DFT results

- sodium indium chromium fluoride (NaIn2CrF6) [Fm-3m]: r2SCAN+U magnetisation 0.23 T
- Ni5SiB [P4/nbm], (211) face, NM calculation: r2SCAN meta-GGA surface energy 2.4 J/m2
- thiospinel CuTi2S4 [Fd-3m]: r2SCAN meta-GGA mean spins with what they induce (Ti) 0.37 μB
- gallium aluminum oxide (GaAlO3) [Pna21]: r2SCAN meta-GGA highest polar longitudinal frequency 882 cm-1
- Cs3NaU2Te6 [C2/m]: r2SCAN+rVV10 states at the Fermi level per eV per atom of its element (U 6d) 0.058, states at the Fermi level per eV per atom of its element (U 5f) 0.88, states at the Fermi level per eV per atom of its element (Te 5s) 0.004, states at the Fermi level per eV per atom of its element (Te 5p) 0.058
- sodium tin oxide (Na4SnO3) [Cc]: r2SCAN meta-GGA energy above hull 0.0 meV/atom, cohesive energy 3.55 eV/atom, density 3.25 g/cm³, formation energy with spin-orbit coupling -1.536 eV/atom
- MnAt2O6 [P21]: r2SCAN+U formation energy -0.9 eV/atom
- VFe3 [Pm-3m], +1% uniaxial strain along [111]: r2SCAN meta-GGA (remark: doubtful; without LO-TO splitting) highest zone-center phonon frequency 335 cm-1
- bismuth cobalt ruthenium oxide (BiCoRuO6) [P312]: r2SCAN+U states at Fermi level with spin-orbit coupling 0.21 per eV per atom
- scandium aluminum titanium oxide (ScAlTiO5) [C2/c]: r2SCAN meta-GGA formation energy -3.4 eV/atom
- Sr2BiSbO6 [Pn-3]: r2SCAN meta-GGA energy above hull 41 meV/atom, cohesive energy 4.75 eV/atom, density 6.71 g/cm³, formation energy with spin-orbit coupling -2.144 eV/atom
- intermetallic VNiBi [P63/mmc]: DFT (PBEsol) (remark: not the ground state) Poisson's ratio (Hill average) 0.371, longitudinal speed of sound in a polycrystal 4.058 km/s, transverse speed of sound in a polycrystal 1.837 km/s, elastic Debye temperature 246.0 K
- cesium lead tin chloride (Cs3Pb2SnCl9) [P-3m1]: r2SCAN+rVV10 electrons per atom (filled shells, Cs 5p) 6.0, band centre from the valence band top (filled shells, Cs 5p) -8.87 eV, electrons per atom (filled shells, Pb 6s) 1.9, band centre from the valence band top (filled shells, Pb 6s) -7.47 eV, electrons per atom (filled shells, Pb 6p) 1.3, electrons per atom (filled shells, Sn 5s) 1.9
- vanadium zinc carbide (VZnC) [P4/mmm]: r2SCAN meta-GGA density 6.25 g/cm³, energy above competing phases 387 meV/atom, cohesive energy 4.60 eV/atom, states at Fermi level 0.42 per eV per atom
- terbium rhodium antimonide (TbRhSb) [Pnma]: r2SCAN meta-GGA permittivity at 633 nm (ε1) 5.5, permittivity at 633 nm (ε2) 12
- magnesium niobium oxide (MgNb2O6) [P21/c]: HSE06 hybrid DFT formation energy -2.8 eV/atom; vs experimental value: MgNb2O6 (Pbcn): formation enthalpy = -2576 kJ/mol (powder, DSC heat of reaction of MgO with Nb2O5)
- Nd3EuO4Cl4 [Pmm2]: r2SCAN shifted to the HSE06 gap (remark: 4f levels left out) onset of direct absorption at 1 per μm 2.86 eV, calculated onset above band gap 0.00 eV, onset of direct absorption at 10 per μm 3.04 eV, direct absorption at 589 nm 0.00 per μm, efficiency of an ideal solar cell 0.5 μm thick by direct absorption 6.2 %
- PbCd(CO3)2 [R-3]: r2SCAN meta-GGA nearest neighbours (C–O) 1.29 Å, nearest neighbours (Cd–O) 2.29 Å, nearest neighbours (Pb–O) 2.57 Å
- intermetallic TaAg5Zn4 [P4/mmm]: HSE06 hybrid DFT density of states within about 0.2 eV of the Fermi level 0.303 states/eV per atom
- intermetallic Mn2Ga3 [P4/m], (121) face: r2SCAN meta-GGA (remark: on (121), next to Mn) barrier to splitting adsorbed H2O in r2SCAN 1.05 eV, barrier to splitting gaseous H2O in r2SCAN 0.61 eV, transition-state energy for splitting H2O in r2SCAN 0.612 eV
- MgAlBO4 [Pnma], at 600 K: r2SCAN meta-GGA cubic forces at classical thermal displacements percent of harmonic 16, four phonon percent of heat carrying phonons scattering 7, tunnelling percent of conductivity 11
- Cd(HSO4)2 [P21/c]: r2SCAN+rVV10 shifted to the HSE06 gap refractive index at 589 nm (along c) 1.62, refractive index at 589 nm (along b) 1.64, refractive index at 589 nm (along a) 1.64
- Mg2Nb2O7 [C2/m]: r2SCAN meta-GGA r2SCAN gap without the coupling 3.90 eV
- copper cadmium tin sulfide (Cu2CdSnS4) [Pmn21]: r2SCAN+rVV10 shear modulus 25 GPa, Young's modulus 67 GPa
- potassium chromium osmium oxide (KCrOsO6) [P312]: r2SCAN meta-GGA bulk modulus 56 GPa
- chalcopyrite BeSiN2: r2SCAN meta-GGA field gradient Vzz (N) -1.73 ×10²¹ V/m², field gradient's asymmetry (N) 0.96, quadrupole coupling size (N) 0.854 MHz, highest NQR line (N) 0.845 MHz
- sodium magnesium indium fluoride (NaMg2InF8) [Cmmm]: r2SCAN meta-GGA electrons per atom (filled shells, In 5s) 0.4, band centre from the valence band top (filled shells, In 5s) -4.60 eV, electrons per atom (filled shells, In 5p) 0.5, band centre from the valence band top (filled shells, In 5p) -2.90 eV, electrons per atom (filled shells, F 2p) 5.8, band centre from the valence band top (filled shells, F 2p) -1.60 eV
- lithium copper indium selenide (LiCuIn2Se4) [I-4]: r2SCAN+SOC r2SCAN gap with the coupling 0.81 eV; vs experimental value: LiCuIn2Se4 (alloy, I-42d): band gap = 1.5 eV
- intermetallic TiMnGa [P63/mmc]: r2SCAN meta-GGA absorption of a small sphere in water (400 to 700 nm) 15 μm²/μm³, absorption of a small sphere in water (700 to 1350 nm) 5.5 μm²/μm³
- intermetallic LaGaAl [P3m1], (0001) face: r2SCAN meta-GGA surface energy 1.3 J/m2
- ZrCuSi2 [P4/nmm]: r2SCAN meta-GGA formation energy -0.5 eV/atom
- Sn2SeS [Pm]: r2SCAN+rVV10 onset of strong absorption (10 per μm) 1.429 eV, reflectance at 589 nm 52.77 %, refractive index at 589 nm 5.085, extinction coefficient at 589 nm 2.458, refractive index at 193 nm 1.165, extinction coefficient at 193 nm 2.018